USb2 (No. 129) / MACE-MPA-0 (machine-learned potential) / V/N 26.8 A^3/atom [experiment: volume 26.59 Å³/atom (diffraction)]
ordered Mg0.5Zn0.5Se (No. 26) / DFT (r2SCAN) / calculated min. direct gap 2.505 eV
CsNaY2Se4 (No. 187) / r2SCANh / V/N 29.1 A^3/atom
amorphous P0.7Zr0.3O2.35 on 4H-SiC / DFT (r2SCAN) (remark: a learned potential made the glass) / mass density of the insulator 2.68 g/cc / insulator ε∞ 2.41
EuPtAs (No. 109) / DFT (r2SCAN) / magnitude of ms(Eu) with SOC 6.69 Bohr magnetons
MgAlNS (No. 123) / PET-OMat-S+D3(BJ) (machine-learned potential) / lowest optical-branch frequency at the BZ center (negative for an imaginary mode) -287.0 cm⁻¹
NbCuSi (No. 129), (112)-oriented surface / DFT (r2SCAN) / E_vac − EF 4.47 eV
SrIn5Ga2 (No. 71) / DFT (r2SCAN) / stiffness coefficient c44 7.4 GPa / stiffness coefficient c55 14.7 GPa / stiffness coefficient c66 4.6 GPa
Ag2ZnSnS4 (No. 3) / PET-OMat-S (machine-learned potential) / V/N 24.0 A^3/atom
MoO2F2 (No. 26), negative charge carriers (e⁻) / HSE06+SOC / maximum S²σ/τ at 300 K 12 ×10¹⁰ W/(m K² s) / maximum S²σ/τ at 600 K 24 ×10¹⁰ W/(m K² s) / maximum S²σ/τ at 900 K 34 ×10¹⁰ W/(m K² s)
La4N2Te3 (No. 12) / r2SCAN+rVV10 / Te 5s PDOS per atom integrated over occupied states 1.7 / centroid of the occupied Te 5s PDOS (E_VBM = 0) -9.94 eV / Te 5p PDOS per atom integrated over occupied states 4.6 / centroid of the occupied Te 5p PDOS (E_VBM = 0) -1.57 eV
Mn3Rh4Si (No. 139) / DFT (r2SCAN) / Mn 3d PDOS per atom integrated over occupied states 5.5 / occupied Mn 3d band center relative to the Fermi level -2.61 eV / Rh 4d PDOS per atom integrated over occupied states 8.5 / occupied Rh 4d band center relative to the Fermi level -2.76 eV / Si 3p PDOS per atom integrated over occupied states 2.8 / occupied Si 3p band center relative to the Fermi level -4.45 eV
V2FeCo (No. 123) / DFT (r2SCAN) / interband imaginary permittivity ε″ at 3 eV 27 / interband imaginary permittivity ε″ at 5 eV 9.6
SrCaN (No. 12) / DFT (r2SCAN) / ħω_ph at 50% of cumulative ρ(77 K) 16 meV
YIrAsO (No. 129) / DFT (r2SCAN) / ρλ along the worst axis 428 ×10⁻¹⁶ Ω m²
TiSn2PtSe8 (No. 10) / rev-vdW-DF2 / N(E) within ~0.4 eV of EF 0.330 states/eV per atom
YCo4Ge2 (No. 136) / r2SCAN+SOC / cobalt orbital moment m_orb for S ∥ c 0.086 Bohr magnetons / orbital moment μL of Co for spins parallel to the a axis 0.066 Bohr magnetons
Mg3HgTe4 (P-43m), holes / r2SCAN+SOC / maximum S²σ/τ at 300 K 7.7 ×10¹⁰ W/(m K² s) / maximum S²σ/τ at 600 K 23 ×10¹⁰ W/(m K² s) / maximum S²σ/τ at 900 K 40 ×10¹⁰ W/(m K² s)
Y5Mn2Te2 (Cmcm) / r2SCAN+rVV10 / net spin moment 0.00 μ_B/atom
gallium antimonide/In0.125Al0.4375Ga0.4375Sb heterojunction, pseudomorphic on AlSb(001) / HSE06+SOC / conduction-band offset (In0.125Al0.4375Ga0.4375Sb minus GaSb) 0.370 eV / valence-band offset (GaSb minus In0.125Al0.4375Ga0.4375Sb) 0.211 eV / calculated energy gap of GaSb 0.466 eV / calculated energy gap of In0.125Al0.4375Ga0.4375Sb 1.046 eV
Ag2HgSiSe4 (No. 121) / hybrid DFT (HSE06) / calculated minimum direct energy gap 0.99 eV / calculated energy gap including spin-orbit interaction 0.91 eV / calculated lowest direct energy gap with spin–orbit effects 0.91 eV
MgZnGeO4 (No. 74) / DFT (r2SCAN) / bulk modulus 186 GPa
Li2MgGe3 (No. 63), wavelength: 633, thickness: 10 / r2SCAN, for the best-conducting or the mean polarisation (remark: above a zero of ε1 at 1.75 eV that is too damped to count) / lowest plasmon energy ħω_p (highest-conductivity or averaged polarization) 14.95 eV
CsTmMgS3 (No. 63) / r2SCAN+rVV10 / size of the Mg NMR quadrupolar coupling CQ 7.40 MHz / maximum magnesium nuclear quadrupole resonance (NQR) frequency 2.16 MHz
Y2Pt3ZnAl4 (No. 115) / DFT (r2SCAN) / ΔHf -1.04 eV per atom
Ba2AgHfS5 (No. 36) / r2SCAN+rVV10 / V/N 24.9 A^3/atom
La3CuGeSe7 (No. 173), Se vacancy (VSe), Wyckoff site 6c, atomic coordinates 0.1, 0.58, 0.26 / DD-RSH-CAM (remark: further charges may be stable) / (2+/0) CTL above the VBM 0.86 eV / (2+/0) CTL below the CBM 1.59 eV
NaNbB4 (No. 191) / DFT (r2SCAN) / Nb-4d N(EF) per eV per Nb atom 0.16 / B-2p N(EF) per eV per B atom 0.048
O-La-Al glass (20 at.% La and 20 at.% Al, balance O), P atom occupying an Al site (PAl), site average / DFT (r2SCAN) (remark: the same calculation in HSE06 failed its lab check; a learned potential made the glass) / (2+/1+) CTL above the VBM 3.77 eV / (1+/0) CTL above the VBM 1.89 eV / (0/1-) CTL above the VBM 4.03 eV / (2+/0) CTL above the VBM 2.83 eV
Rb3MoH7 (No. 42) / r2SCAN shifted to the HSE06 gap / refractive index extrapolated to infinite wavelength 1.74 / electronic part of the relative permittivity (εel) 3.04 / refractive index at 589 nm 1.78 / long-wavelength refractive-index anisotropy 0.004 / birefringence at 589 nm 0.002 / Abbe number 25
AlGaSiO5 (No. 36) / hybrid DFT (HSE06) / hole conductivity effective mass (directional harmonic mean) 1.776 mₑ
RbBaBiInO6 (No. 216) / DFT (r2SCAN) / Fermi velocity (RMS average) 1.37 10⁵ m/s / intraband plasma frequency for a-axis polarisation 1.28 eV / intraband plasma frequency for b-axis polarisation 1.28 eV / c-axis plasma frequency 1.28 eV